DFT results

Crystal; Symmetry; Case; lab value; Theory; Volume per atom [A^3/atom]
Li3Mn4N4; I-42m; -; -; r2SCAN; 10
ZnScIrPt; F-43m; -; -; r²SCAN+rVV10; 15
HfZrCu; P4/nmm; -; -; r2SCAN; 19
AlTi2O5; Cmcm; -; -; HSEsol; 11
MoPt2; Immm; (100) plane strained biaxially by +1.6%; unstrained MoPt2 (Immm): volume 14.77 Å³/atom (diffraction); HSE06; 15
BaLuO6I; P312; -; -; WC; 17
Mn3Si3O10; C2/c; -; -; r²SCAN+U; 12
U2Co2In; P4/mbm; -; -; PBEsol; 17
CaFeTi(PO4)3; R3c; -; -; r²SCAN+U; 13
K16Na16SnO3(TeO3)15; P3; -; -; r2SCAN; 18
BaBePuN3; P21/m; -; -; r2SCAN; 15
Ag14ZnSi; Amm2; -; -; r2SCAN; 17
Tb2PtAl6Si4; R-3m; -; volume 19.55 Å³/atom (293 K, diffraction); r2SCAN; 19
tetraberyllium boride (Be4B); P4/nmm; -; volume 8.00 Å³/atom (diffraction); LAK; 8
Sc3Te2Se; P-3m1; -; -; r2SCAN; 24
Sr2NiAgN; P4/mmm; -; -; r2SCAN; 21
lithium tetraborate (Li2B4O7); I41cd; -; volume 8.85 Å³/atom (diffraction); PET-OMATPES (a learned potential that was trained on r²SCAN), at its own relaxed structure and not DFT's; 9
PdSe; P42/m; -; PdSe (P42/mbc): volume 19.50 Å³/atom (153 K, diffraction); HSE06; 20
V(AsO4)F; C2/c; -; -; r²SCAN+U+rVV10; 12
CrIr3; Pm-3m; -0.75% uniaxial strain along [111]; -; r2SCAN; 14
Ba8Al3; P-1; -; -; r2SCAN; 45
Ta2MoN5; P21/c; -; -; r2SCAN; 13
scheelite-type lithium lutetium fluoride; -; -; -; r2SCAN; 11
Li5Ni3Mn2O10; P1; -; -; r²SCAN+U; 9